AgNiS2 (R-3m, No. 166) / HSE06 hybrid DFT / theoretical bandgap: 0.00 eV
BaAg2MgV2O8 (P-3, No. 147) / HSE06 hybrid DFT / high-frequency dielectric constant: 3.93 / optical index n: 1.98 / birefringence Δn: 0.018 / reflectivity below the band gap: 0.109 / αel: 22.4 Å³ per formula unit
CdAu2I4 (I-4, No. 82) / r²SCAN+rVV10 shifted to the HSE06 gap / theoretical optical absorption onset relative to Eg: 0.03 eV / direct optical absorption onset E_onset at 10 μm⁻¹: 3.13 eV / direct absorption coefficient at 589 nm: 3.1 per μm / η_max of an ideal 0.5 μm thick solar cell (direct transitions only): 22.8 %
aluminium monoxycarbide (I-42d, No. 122) / r2SCAN meta-GGA / band gap pressure coefficient: -6.1 meV/GPa / theoretical volume deformation potential of the band gap aV: 1.02 eV / theoretical rate of change of the minimum vertical gap with the natural logarithm of volume: 0.66 eV / modulus of hydrostatic compression: 167 GPa
MgPdZn (Cmcm) / r2SCAN meta-GGA / bandwidth of hyperbolic dispersion: 0.00 eV / mean ε2 over 800–2500 nm (interband only, no Drude term): 44
MnS (Cmc21), on the lattice of MnSe / DFT (PBEsol) / highest phonon frequency at q = 0 for the cell used in the calculation: 261.5 1/cm / largest local magnetic moment (spin contribution): 4.178 μB [experiment: unstrained MnS (α, Fm-3m): ordered moment 5 μB (for Mn, low temperature, neutron diffraction)]
In4N2PAs (R3m, No. 160) / MS-PBEl / electronic density of states near the Fermi level (within about 0.2 eV): 0.115 states/eV per atom
hexagonal gallium mononitride, complex formed by substitutional Al on the Ga site and substitutional Al on the Ga site (AlGa–AlGa) / HSE06 hybrid DFT / total magnetisation (charge state 0): 0 μB
BaAuSeF (P4/nmm, No. 129) / r2SCAN meta-GGA / enthalpy of formation: -2.13 eV/atom
Na4Ga3Ge3O12(BH4) (P-43n, No. 218) / r2SCAN meta-GGA / bulk modulus K: 53 GPa
melt-quenched amorphous As-S-Ge (32 at.% S and 19 at.% Ge, balance As) / r²SCAN+rVV10 (remark: a learned potential made the glass; this method failed its lab check; its conductivities tend to be low) / AF thermal conductivity at 300 K: 0.178 W/m·K / thermal diffusivity α at 300 K: 0.119 mm²/s
Sc4PdZn3 (P4/mmm, No. 123) / r2SCAN meta-GGA / absorptive part of the interband relative permittivity at 3 eV: 10 / absorptive part of the interband relative permittivity at 5 eV: 10
HfTiAs2 (P63mc) / r2SCAN meta-GGA / Fermi-level DOS including spin-orbit effects: 0.39 per eV per atom
ordered Sb2S0.5Te2.5, substitutional P on the Te site (PTe) (site 3 of 3) in a sheet, 1 in 10 / r2SCAN meta-GGA (remark: doubtful: the moment doesn't fit the electron count, so bands are partly filled on this k-mesh) / M_tot per cell: 0.550 μB / largest local magnetic moment (spin contribution): 0.126 μB
PuRu2Si2 (I4/mmm, No. 139) / r2SCAN meta-GGA / largest local spin moment inside an integration sphere: 4.84 μB
Cr5CoGa3 (P4/nmm) / r2SCAN meta-GGA / shear modulus G: 82 GPa / Young's modulus (Y): 195 GPa
GaAl3AsP3 (P3m1) / MACE-MPA-0 (machine-learned potential) / atomic volume: 21.5 A^3/atom
Na3Mn2US6 (C2/m, No. 12) / r2SCAN meta-GGA / E_hull: 0.0 meV per atom / cohesion energy: 4.18 eV/atom / crystallographic density Dx: 4.12 g/cm3 / spin-orbit-corrected formation energy per atom: -1.452 eV/atom
NpOCl3 (P42/mnm, No. 136) / r²SCAN+rVV10 / ⟨q_Bader⟩(Np): 2.55 e / ⟨q_Bader⟩(O): -1.00 e / ⟨q_Bader⟩(Cl): -0.52 e
elemental sulfur (I222, No. 23) / QSGW with the vertex / Eg (QSGW with vertex corrections): 4.15 eV / minimum direct band gap from QSGW with vertex corrections: 4.33 eV [experiment: S (Fddd): band gap 2.65 eV (298 K)]
Sc2SbSe (P-6m2, No. 187) / r2SCAN meta-GGA / ⟨V_Bader⟩(Sc): 12.1 Å3 / ⟨V_Bader⟩(Sb): 37.5 Å3 / ⟨V_Bader⟩(Se): 32.0 Å3
pyrophanite (manganese metatitanate) / r²SCAN+U / maximum local moment m_max: 4.16 μB / μ0M: 0.00 T / energy of the lowest non-ferromagnetic order relative to the ferromagnetic state: -28.5 meV per magnetic atom [experiment: ordered moment 4.55 μB (for Mn, at 4.2 K, by neutron diffraction)]
CsSr2Nb3O10 (P4/mmm, No. 123) / HSE06 hybrid DFT / theoretical lowest direct bandgap: 3.35 eV / theoretical band gap with SOC: 2.89 eV
MgTiB4(0001) slab (P6/mmm, No. 191) / r2SCAN meta-GGA / surface energy per unit area: 1.94 J/m^2